First-principles data

compound & symmetry & case & observed & functional & remark & result \\
\hline
hexagonal Nb$_{2}$Ga intermetallic & P$\bar{6}$2m, no. 189 & - & - & r2SCAN+SOC & - & formation energy -0.27 eV per atom \\
tetragonal NbPd$_{9}$Ag$_{2}$ intermetallic & P4/mmm, no. 123 & - & - & DFT-r2SCAN & - & nearest neighbours (Nb–Pd) 2.73 Å; nearest neighbours (Pd–Pd) 2.73 Å; nearest neighbours (Pd–Ag) 2.79 Å \\
C6H7BrO3 & P212121 & - & - & r2SCAN+rVV10 shifted to the HSE06 gap & - & refractive index at long wavelengths 1.71; electronic permittivity 2.93; refractive index at 589 nm 1.74; birefringence at long wavelengths 0.128; birefringence at 589 nm 0.142; Abbe number 41 \\
Cs2Br3Cl6 & C2/c & - & - & r2SCAN+rVV10 & - & mean Bader charge (Cs) 0.88 e; mean Bader charge (Br) 0.27 e; mean Bader charge (Cl) -0.43 e \\
4H-carborundum & - & N at an interstitial site complexed with N at an interstitial site (N$_{i}$–N$_{i}$) & - & DFT-r2SCAN & - & transition level above valence band (0/-2) 2.31 eV \\
triclinic Ba$_{4}$Ni$_{3}$V(P$_{2}$O$_{7}$)$_{4}$ & P1, no. 1 & - & - & r2SCAN+U & - & bulk modulus 60 GPa \\
monoclinic potassium thallium iron bromide (KTlFeBr$_{5}$) & C2/c, no. 15 & - & - & r2SCAN+U+rVV10 & - & electron density of states mass 13 m_e; effective density of conduction states at 300 K 1.2e+21 per cm³; distance to the next conduction band of its spin 0.00 eV; hole mass 4.5 m_e; hole density of states mass 4.7 m_e; effective density of valence states at 300 K 2.6e+20 per cm³ \\
triclinic tellurium(IV) oxide (TeO$_{2}$) & P$\bar{1}$, no. 2 & holes & - & r2SCAN + SOC & - & Seebeck coefficient at 600 K (doping 1e+18 per cm³) 762 μV/K; Seebeck coefficient at 600 K (doping 1e+19 per cm³) 564 μV/K; Seebeck coefficient at 600 K (doping 1e+20 per cm³) 365 μV/K; Seebeck coefficient at 600 K (doping 1e+21 per cm³) 164 μV/K \\
rhombohedral lutetium tantalum boride (LuTa$_{2}$B$_{6}$) & R$\bar{3}$m, no. 166 & - & - & DFT-r2SCAN & - & shear modulus 233 GPa; Young's modulus 543 GPa \\
rutile TiO2 & P42/mnm & Nb on Ti's site next to a vacancy of O & - & DFT-r2SCAN & sensitive to the host's soft mode; Nb_Ti–v_O(+3) may not be converged & binding energy (positive if they attract) (Nb_Ti(+1) + v_O(+2) → Nb_Ti–v_O(+3)) -0.29 eV \\
InAs(100) [F$\bar{4}$3m] on a CdSnAs$_{2}$(100) [I$\bar{4}$2d] substrate, lattice match 3 & - & - & - & r2SCAN+rVV10 with HSE06 band edges & not checked against measurements & valence offset (film less substrate) -0.07 eV; conduction offset (film less substrate) 0.03 eV \\
TlNi3O6 & C2/m & - & - & r2SCAN+U & - & electrons per atom (filled shells, O 2p) 4.9; band centre from the valence band top (filled shells, O 2p) -3.60 eV \\
hexagonal Y$_{2}$Ni$_{3}$Al intermetallic & P6$_{3}$/mmc, no. 194 & - & - & DFT-r2SCAN & - & field gradient Vzz (Y) 2.72 ×10²¹ V/m²; field gradient's asymmetry (Y) 0.00; field gradient Vzz (Ni) -0.91 ×10²¹ V/m²; field gradient's asymmetry (Ni) 0.06; quadrupole coupling size (Ni) 3.58 MHz; highest NQR line (Ni) 1.79 MHz \\
triclinic Mn$_{7}$Al$_{12}$ intermetallic & P$\bar{1}$, no. 2 & - & - & DFT-r2SCAN & - & mean Bader basin volume (Mn) 18.4 Å³; mean Bader basin volume (Al) 12.3 Å³ \\
monoclinic lead tin beryllium telluride (Pb$_{3}$Sn$_{2}$BeTe$_{6}$) & C2/m, no. 12 & - & - & DFT-HSE06 & - & theoretical smallest direct gap 0.562 eV \\
cubic ZrPd$_{2}$Mg intermetallic & Fm$\bar{3}$m, no. 225 & - & - & HSE12 & - & volume 17.3 Å³ per atom \\
orthorhombic magnesium metavanadate (MgV$_{2}$O$_{6}$) & Amm2, no. 38 & - & - & DFT-r2SCAN & - & electron Frohlich coupling 4.01; electron polaron binding 325 meV; electron polaron mass 8.3 m_e; mean longitudinal polar phonon 77 meV \\
Y2Co(SO4)2(TeO3)2 & P-1 & neutral O vacancy, site 2i at 0.13 0.77 0.93, O-rich & - & r2SCAN+U & - & change of net moment 0.0 μB \\
TlPt3O6 & Cmmm & - & - & DFT-PBEsol & - & formation energy -0.62 eV per atom \\
Au3CoSn3 & R-3 & - & - & DFT-PBEsol & - & formation energy 0.01 eV per atom \\
RaCr5Se8 & C2/m & - & - & DFT-r2SCAN & - & volume 22.0 Å³ per atom \\
monoclinic potassium thallium selenide (KTlSe) & P2$_{1}$/m, no. 11 & - & - & DFT-HSE06 & - & volume 35.9 Å³ per atom \\
monoclinic barium magnesium germanide (Ba$_{2}$Mg$_{3}$Ge$_{4}$) & C2/m, no. 12 & - & - & DFT-r2SCAN & - & volume 25.4 Å³ per atom \\
tetragonal manganese titanium tin oxide (MnTiSnO$_{6}$) & P4$_{2}$nm, no. 102 & - & - & r2SCAN+U and HSE06 & - & largest longitudinal e 0.17 C/m²; largest longitudinal d 0.6 pC/N; largest shear d 1.3 pC/N; size of hydrostatic d 0.4 pC/N; largest longitudinal g 2.7 mV m/N; largest thickness coupling k2 0.0 % \\
monoclinic calcium copper platinum oxide (Ca$_{7}$CuPt$_{2}$O$_{12}$) & C2, no. 5 & - & - & DFT-r2SCAN & - & bulk modulus 117 GPa \\
tetragonal FeBi$_{2}$ intermetallic & I4/mcm, no. 140 & (1 0 1) face, 8.7 Å thick film & - & DFT-r2SCAN & - & work function 3.97 eV \\
hexacelsian (barium aluminum silicate) & P$\bar{3}$, no. 147 & - & - & DFT-r2SCAN & - & electron Frohlich coupling 3.56; electron polaron binding 172 meV; electron polaron mass 1.1 m_e; hole Frohlich coupling 11.8; mean longitudinal polar phonon 46 meV \\
Mg6SeS5 & C2/m & Se vacancy, in the growth that favours it most & - & r2SCAN with HSE06 band edges & - & formation energy with Fermi level at valence band top (charge +2) -3.24 eV; formation energy with Fermi level at valence band top (charge +1) -1.02 eV; formation energy with Fermi level at valence band top (charge 0) 1.58 eV; formation energy with Fermi level at valence band top (charge -1) 5.59 eV \\
hexagonal YNi$_{5}$ intermetallic & P6/mmm, no. 191 & - & - & DFT-r2SCAN & - & mean linear thermal expansion (100 K) 6.3 ppm/K; mean linear thermal expansion (200 K) 9.7 ppm/K; mean linear thermal expansion (300 K) 10.7 ppm/K; mean linear thermal expansion (400 K) 11.1 ppm/K; mean linear thermal expansion (500 K) 11.3 ppm/K; mean linear thermal expansion (700 K) 11.6 ppm/K \\
LiFeO2 & Pnma & - & LiFeO2 (alloy, Fm-3m): formation enthalpy -750.7 kJ/mol (solution calorimetry) & DFT-HSE06 & - & formation energy -1.90 eV per atom \\
trigonal magnesium tin telluride (MgSnTe$_{2}$) & P3m1, no. 156 & at a temperature of 300 K & - & r2SCAN+rVV10 & - & lattice thermal conductivity 2.0 W/(m K); isotopically pure lattice thermal conductivity 2.1 W/(m K); lattice thermal conductivity in 100 nm grains 1.4 W/(m K); lattice thermal diffusivity 1.7 mm²/s; isochoric heat capacity 1.18 MJ/(m³ K); heat capacity weighted anharmonic linewidth percent of frequency 1.6 \\
C7H2Cl3N & P21/c & - & - & r2SCAN+rVV10 & - & electron effective mass 6.20 electron masses \\